Ni₃CuSn₃(010) surface (Cm), 8.1-Å-thick slab by HSE → calculated band gap 0.00 eV
Rb₂PtTe₂ (Immm) by HSE → calculated band gap 1.70 eV
Tl₂ZnF₄ (I4/mmm) by HSE → calculated band gap 4.71 eV
VCr₄Al (P4/mmm) by HSE → calculated band gap 0.00 eV
LaAgCdSb₂ (P3m1) by vdW-DF-cx → calculated band gap 0.24 eV
RuNb3(PO4)6 (R3) by HSE → calculated band gap 2.15 eV
PbCu₂SiS₄ (P3₂21) by HSE → calculated band gap 2.31 eV [lab value: PbCu2SiS4 (α, trigonal): band gap 1.69 eV]
Ra₃Ba₁₃O₁₆ (Im-3m) by r²SCAN → calculated band gap 2.24 eV
Y₃RhAg₂ (P-3m1) by r²SCAN → calculated band gap 0.00 eV
Ga4Se3S (P63mc), at 6 GPa by HSE06+D3 → calculated band gap 1.48 eV
KSrVSe4 (P21/m) by HSE → calculated band gap 1.81 eV
BiOF (Pnma) by HSE → calculated band gap 4.39 eV [lab value: BiOF (P4/nmm): optical gap 3.67 eV (from a Tauc plot for an indirect gap, at an unstated temperature, by diffuse reflectance, on a powder)]
AuAsOS (P2₁) by HSE → calculated band gap 2.86 eV
BaPdTe (P-6m2) by HSE (remark: doubtful) → calculated band gap 0.46 eV
TaIr₂ (Fd-3m) by OFR2 → calculated band gap 0.00 eV
ZnHfN₂ (P3m1) by evGW0@r2SCAN → calculated band gap 3.35 eV
InAl₂As₃ (Imm2) by HSE06@PBE → calculated band gap 1.79 eV
ordered In₀.₇₅Al₀.₂₅As (P-4m2) by B1WC → calculated band gap 0.93 eV
LaPtPb₂Si (I4mm), +1.2% uniaxial strain parallel to [110] by GGA-PBEsol → calculated band gap 0.00 eV
TiSi₃C₄ (Amm2), +2.25% [010] uniaxial strain, lateral dimensions fixed by GGA-PBEsol → calculated band gap 1.35 eV
NaV₂O₄ (C2/c) by HSE → calculated band gap 1.43 eV
Zr₂Sb₂O₇ (C2/c) by HSE → calculated band gap 2.88 eV
ordered NbReS₀.₅Te₃.₅ (P3m1) by HSE → calculated band gap 0.00 eV
BaSnZnSb₂ (Cmc2₁) by GGA-PBEsol → calculated band gap 0.00 eV